First-principles data

When triclinic CrTiP3O12 in P1 is calculated with r²SCAN+U, the μ_0M is 0.053 T.

When Li2O (Fm-3m) is measured, the volume is 8.22 Å³/atom (diffraction). When tetragonal Li2O (lithium oxide) in P4_2/mnm (P42/mnm starting geometry) is calculated with PBEsol, the atomic volume is 9.4 Å^3/atom.

When triclinic Al2MnCa2Si4BO16 in P-1 is calculated with r²SCAN+U, the ⟨q_Bader⟩(Ca) is 1.65 e, the ⟨q_Bader⟩(Mn) is 1.57 e, the ⟨q_Bader⟩(Al) is 2.60 e, the ⟨q_Bader⟩(Si) is 3.33 e, the ⟨q_Bader⟩(B) is 2.44 e and the ⟨q_Bader⟩(O) is -1.61 e.

When I4/mmm Sr4P2O(001) on R-3m RbLuO2(0001) is calculated with r²SCAN+rVV10, the work of separation W_sep is 0.191 J m⁻², the minimum interfacial distance is 3.56 Å and the interfacial dipole shift is 0.501 eV.

We ran r²SCAN with spin–orbit coupling on triclinic C12H16Cl2N4O5 in P-1 and found that its hole-band spin splitting is 0.00 meV, its α (VB spin splitting) is 0.00 eV Å, its spin-splitting energy ΔE (CB) is 0.00 meV and its spin-splitting coefficient α for conduction electrons is 0.00 eV Å.

When tetragonal intermetallic WMo8 in I4/mmm is calculated with r2SCAN, the Fermi-level DOS including spin-orbit effects is 0.56 per eV per atom.

We ran LAK on monoclinic Ba2Sb2O5 in P2_1/c (remark: doubtful: it includes the strain energy of another functional's geometry) and found that its formation energy per atom is -2.32 eV/atom.

When orthorhombic intermetallic LiMg3Ga3 in Cmcm is calculated with r2SCAN, the transport spin polarisation P_t (negative for minority spin) is 0.00 %, the smallest principal value of the plasma frequency tensor is 4.78 eV, the highest Drude plasma frequency along any direction is 6.61 eV, the ρλ is 14.3 10⁻¹⁶ Ω m², the ρ × λ (best axis) is 10.7 10⁻¹⁶ Ω m² and the resistivity times electron mean free path along the axis where the product is largest is 18.0 10⁻¹⁶ Ω m².

We ran r²SCAN with HSE06 band edges on interstitial selenium in chalcopyrite copper gallium diselenide (optimal growth conditions for forming the defect) and found that its midgap formation energy is 2.62 eV.

We ran r2SCAN on tetragonal gold magnesium aluminum telluride AuMg2AlTe4 in I-42m (pressure: 1.5 GPa) and found that its min. optical phonon freq. at Γ (imag. as negative) is 24.35 cm⁻¹, its one-third of the trace of the high-frequency dielectric tensor is 6.992 and its static refractive index n(0) averaged over directions is 2.644.

We ran PBEsol on monoclinic LaTe2 (lanthanum ditelluride) in C2/m (+0.75% strain applied along the [100] axis) and found that its E_strain is 0.065 meV per atom and its σ_uniaxial (tensile > 0) is 0.080 GPa.

When tetragonal InCuZnMgS4 in I-4 is calculated with LDA, the electron band mass is 0.15 m_0.

We ran r2SCAN on monoclinic intermetallic YCuAg in P2_1/c and found that its V_zz at the Y nucleus is -3.42 ×10²¹ V/m², its EFG asymmetry parameter η at the Y site is 0.24, its V_zz at the Cu nucleus is 4.57 ×10²¹ V/m², its EFG asymmetry parameter η at the Cu site is 0.89, its magnitude of C_Q(Cu) is 24.3 MHz and its highest Cu NQR frequency is 13.7 MHz.

We ran HSE06 on Eu2AgAuAs2 in P-6m2 and found that its calculated energy gap is 0.00 eV.

When orthorhombic tungsten rhodium boride W2Rh3B5 in Imm2 is calculated with r2SCAN (remark: metallic, and in good metals electrons carry most of the heat), the Pugh's ratio B/G is 1.71, the longitudinal sound velocity is 6.63 km/s, the shear sound velocity is 3.80 km/s, the Debye-averaged speed of sound is 4.22 km/s, the Θ_D is 574 K and the minimum lattice thermal conductivity κ_min is 1.6 W/(m K).

We ran r2SCAN on AgZn7 in Fm-3m and found that its unscreened intraband plasma energy is 9.48 eV, its lowest bulk plasmon energy is 11.28 eV, its plasmonic figure of merit −ε′/ε″ at 633 nm is 2.9, its α_s (opaque sample) is 11 %, its T_lum (film thickness 10 nm) is 19 % and its absorptive part ε_2 of the interband dielectric function averaged from 800 to 2500 nm is 52.

We ran r²SCAN with HSE06 band edges on a missing oxygen atom in rhombohedral lanthanum aluminate in R-3c (remark: further charges may be stable) and found that its ZPL energy for hole capture by the +1 charge state is 3.50 eV, its Franck-Condon shift d_FC for capture of a hole by a center of charge +1 is 1.11 eV, its mean phonon energy E_ph for capture of a hole by the +1 charge state is 63 meV, its Huang–Rhys factor (lower bound) for hole capture in the +1 charge state is 17.6, its classical barrier ΔE_b for non-radiative hole capture in the +1 charge state is 1.29 eV and its emission peak energy for radiative hole capture in charge state +1 is 2.39 eV.

Experimentally, HfTiO4 (columbite-type (alpha-PbO2), disordered cations, Pbcn) has a bulk modulus of 147 GPa (ceramic, 300 K, high-pressure x-ray diffraction). We ran r²SCAN+rVV10 on triclinic HfTiO4 (hafnium titanate) in P-1 and found that its B_0 is 178 GPa.

As measured, Sc2Si2O7 (C2/m) has a refractive index of 1.754 (at 589 nm, least principal value). When thortveitite (scandium disilicate) is calculated with r²SCAN+D3(BJ)-ATM, the min. optical phonon freq. at Γ (imag. as negative) is 138.7 cm⁻¹, the one-third of the trace of the high-frequency dielectric tensor is 3.335 and the static refractive index n(0) averaged over directions is 1.826.

We ran r²SCAN+U on orthorhombic CaCrO5As in P2_12_12_1 and found that its mean Ca Bader volume is 12.4 Å³, its mean Cr Bader volume is 7.8 Å³, its mean As Bader volume is 7.2 Å³ and its mean O Bader volume is 13.7 Å³.

When the (100) facet of L12 Pt3Zr (2 Pt termination above ZrPt) is calculated with r2SCAN, the work function Φ is 5.01 eV.

When trigonal Rb3ScB2O6 in P-3m1 is calculated with r²SCAN shifted to the HSE06 gap, the optical absorption edge at 1 μm⁻¹ (direct transitions only) is 5.37 eV, the calculated absorption onset energy minus bandgap is 1.10 eV, the optical absorption edge at 10 μm⁻¹ (direct transitions only) is 6.13 eV, the direct absorption coefficient at 589 nm is 0.00 per μm and the limiting efficiency of a 0.5-micrometre-thick solar cell based on the direct absorption spectrum is 0.0 %.

We ran r²SCAN+rVV10 on monoclinic C10H12IN5O3 in P2_1 and found that its V_zz at the I nucleus is 117 ×10²¹ V/m², its EFG asymmetry parameter η at the I site is 0.04, its magnitude of C_Q(I) is 1944 MHz and its highest I NQR frequency is 583 MHz.

We ran r2SCAN on LaCuSn2 in Cmcm and found that its 5s-projected electron count per Sn site in the occupied bands is 1.4, its normalized first moment of the occupied Sn 5s projected density of states about E_F is -7.90 eV, its 5p-projected electron count per Sn site in the occupied bands is 2.9 and its normalized first moment of the occupied Sn 5p projected density of states about E_F is -3.12 eV.

When triclinic calcium mercury oxide Ca9Hg11O20 in P-1 is calculated with r²SCAN0, the calculated energy gap is 4.86 eV.

We ran r²SCAN+U on monoclinic PuCs2I5Cl in Cm and found that its 5p-projected electron count per Cs site in the occupied bands is 6.0, its occupied Cs 5p band center relative to the valence band maximum is -7.36 eV, its 6d-projected electron count per Pu site in the occupied bands is 2.4, its 5f-projected electron count per Pu site in the occupied bands is 5.0, its occupied Pu 5f band center relative to the valence band maximum is -1.91 eV and its 5p-projected electron count per I site in the occupied bands is 5.3.

When electrons in the conduction band of triclinic Ag2BaGeSe3S in P1 is calculated with r²SCAN with spin–orbit coupling (remark: The undoped crystal's own electrons and holes change the coefficient by 10 μV/K or more up to 10¹⁹ per cm³ at 900 K, and the second set's often at heavier doping and lower temperature too. Those values hang on the gap, and on giving electrons and holes the same relaxation time. r2SCAN usually makes a gap too narrow. HSE06 gives these bands a gap of 1.13 eV), the (S²σ/τ)_max at T = 300 K subject to abs(S) ≥ 100 μV/K is 4.6 ×10¹⁰ W/(m K² s) and the (S²σ/τ)_max at T = 600 K subject to abs(S) ≥ 100 μV/K is 13 ×10¹⁰ W/(m K² s).

When rhombohedral strontium calcium tin sulfide Sr3Ca3SnS8 in R-3m is calculated with r²SCAN+rVV10, the conduction-band effective mass parallel to the ab plane is 0.38 m_0 and the electron effective mass m_e* along the c direction is 0.41 m_0.

We ran r2SCAN on the (100) facet of cubic cobalt iridium phosphide CoIrP in F-43m (half a layer of P termination above CoIr) and found that its outward relaxation of surface P atoms relative to the slab center is -0.32 Å.

When holes in the valence band of trigonal Nb3TeCl7 in P-3m1 is calculated with r²SCAN with spin–orbit coupling (remark: The undoped crystal's own electrons and holes change the coefficient by 10 μV/K or more up to 10¹⁸ per cm³ at 600 K and up to 10²⁰ at 900 K, and the second set's often at heavier doping and lower temperature too. Those values, of which some even have their sign reversed, hang on the gap, and on giving electrons and holes the same relaxation time. r2SCAN usually makes a gap too narrow. HSE06 gives these bands a gap of 1.57 eV; The holes are so heavy that they may hop rather than move in bands, which the calculation assumes), the Seebeck coefficient S at T = 900 K and doping concentration 1e+18 cm⁻³ is -129 uV/K, the Seebeck coefficient S at T = 900 K and doping concentration 1e+20 cm⁻³ is 360 uV/K and the Seebeck coefficient S at T = 900 K and doping concentration 1e+21 cm⁻³ is 175 uV/K.

When a missing boron atom in rhombohedral Sr7ZrB6O18 in R-3 is calculated with r²SCAN with HSE06 band edges, the charge-state transition level (-/3-) referenced to the VBM is 3.19 eV and the charge-state transition level (-/3-) under the CBM is 2.67 eV.

We ran r²SCAN+U on monoclinic barium nickel rhenium oxide BaNiReO6 in C2 and found that its m_h* along b is 3.6 m_0, its hole mass along an axis tilted 10° from [10−1] is 4.2 m_0 and its hole mass along an axis tilted 6° from [101] is 8.4 m_0.